Calculated properties

Compound; Space group; Case; Method; Remark; Result; experiment
wurtzite MgSe; P63mc; holes; PBEsol on HSE06 bands + spin-orbit coupling; The power factor isn't converged with the carriers' mesh of wavevectors; highest phonon energy 43 meV; -
Mg2Ga; P-62c, hexagonal; -; DFT-r2SCAN; -; "absorption of a small sphere in water (400 to 700 nm) 6.6 μm²/μm³; absorption of a small sphere in water (700 to 1350 nm) 2.4 μm²/μm³"; -
TlGaSe2; I4/mcm, tetragonal; -; r²SCAN and r²SCAN+rVV10; -; static dielectric constant 30.5; TlGaSe2 (C2/c): static permittivity 16 (single crystal, along c, approximate, weakly dependent on temperature and frequency)
Cu2RhSeS2; C2/m, monoclinic; -; DFT-r2SCAN; -; "electrons per atom (filled shells, S 3p) 4.6; band centre from the Fermi level (filled shells, S 3p) -3.87 eV"; -
YbZnSn; P63mc; -; DFT-PBEsol; -; volume 21.9 Å³ per atom; volume 23.32 Å³/atom (diffraction)
Pt5InSb; P4/mmm, tetragonal; -; DFT-r2SCAN; -; states at the Fermi level 0.18 per eV per atom; -
CaLa5Zn6; Cmmm, orthorhombic; -; DFT-r2SCAN; -; "elastic constant (C11) 83.4 GPa; elastic constant (C12) 21.7 GPa; elastic constant (C13) 35.5 GPa; elastic constant (C22) 82.7 GPa; elastic constant (C23) 36.0 GPa; elastic constant (C33) 68.2 GPa"; -
gamma-TeO2; -; -; derived from r²SCAN and from the RPA on formation and cohesion (on r²SCAN's orbitals); -; excess of the RPA's formation energy over the functional's -0.032 eV per atom; -
Ca2RuAgN; P4/mmm; -; DFT-r2SCAN; -; "interband ε2 (0.5 eV) 51; interband ε2 (0.75 eV) 48; interband ε2 (1 eV) 23; interband ε2 (1.25 eV) 18; interband ε2 (1.5 eV) 13; interband ε2 (2 eV) 10"; -
Nd4Cu2O7; C2/m; -; DFT-r2SCAN; -; "shear modulus 50.2 GPa; Young's modulus 133 GPa; Poisson ratio 0.32; density 7.04 g/cm³; hydrostatic bulk modulus 123 GPa; universal anisotropy index 0.99"; -
MgCdTe2; P1, triclinic; Cm ordering, 58% unlike pairs; DFT-HSE06; -; energy relative to the Pmc21 order -0.014 meV/atom; -
Ag2B2SeS3; C2, monoclinic; interstitial hydrogen (H_i), Δμ at the growth limit of lowest defect ΔHf; r²SCAN with HSE06 band edges; -; formation energy with Fermi level in mid gap 1.27 eV; -
Zr3InC; Pm-3m; -; DFT-HSE06; -; volume 18.8 Å³ per atom; -
KCaLa(O2)F4; Cm, monoclinic; -; DFT-PBEsol; -; "shear modulus 20 GPa; Young's modulus 54 GPa"; -
Y4SiSbSe2; P2/m, monoclinic; -; r²SCAN+rVV10; -; "electrons per atom (filled shells, Y 4d) 2.0; band centre from the Fermi level (filled shells, Y 4d) -3.21 eV; electrons per atom (filled shells, Si 3p) 3.3; band centre from the Fermi level (filled shells, Si 3p) -1.87 eV; electrons per atom (filled shells, Sb 5s) 1.5; band centre from the Fermi level (filled shells, Sb 5s) -9.85 eV"; -
Fm-3m Al(100) on P4/mmm MnGa(001); -; -; r²SCAN+rVV10; -; "work of separation 4.20 J/m²; shortest distance across 2.67 Å"; -
PbGa2PaBr8; P2/m, monoclinic; -; r²SCAN+rVV10; -; "sizes of spin moments (with spin-orbit coupling, Pa) 0.89 μB; net spin moment (with spin-orbit coupling) 0.93 μB per formula unit"; -
Na2PtBr4; I4/mmm, tetragonal; -; r²SCAN+rVV10; -; electron effective mass 0.65 electron masses; -
NpPd2Si2(001) surface; I4/mmm, tetragonal; Np-terminated, with Si beneath and, on the other side, Si-terminated, with 2 Pd beneath; DFT-r2SCAN; -; "mean surface energy 1.76 J/m²; mean tensile surface stress averaged over directions 0.3 N/m"; -
La3Ag9Au2; Immm, orthorhombic; -; DFT-r2SCAN; -; "width of hyperbolic range 0.00 eV; mean interband ε2 from 800 to 2500 nm 40"; -
SnSi2O6(110) surface; C2/c, monoclinic; -; DFT-r2SCAN; -; surface energy 1.08 J/m²; -
cubic perovskite LaCrO3; -; -; r²SCAN+U shifted to the HSE06 gap; -; "onset of direct absorption at 10 per μm 4.79 eV; direct absorption at 589 nm 0.00 per μm; efficiency of an ideal solar cell 0.5 μm thick by direct absorption 0.0 %"; -
Tl3WBr2Cl6; P-1; -; r²SCAN+U+rVV10; -; volume 30.0 Å³ per atom; -
Hf2Pd4In3; P-3m1, trigonal; -; DFT-r2SCAN; -; "plasma frequency 3.31 eV; rms Fermi velocity 4.01 ×10⁵ m/s; resistivity times mean free path 19.8 ×10⁻¹⁶ Ω m²; lowest plasma frequency 3.00 eV; highest plasma frequency 3.45 eV; resistivity times mean free path along best axis 18.1 ×10⁻¹⁶ Ω m²"; -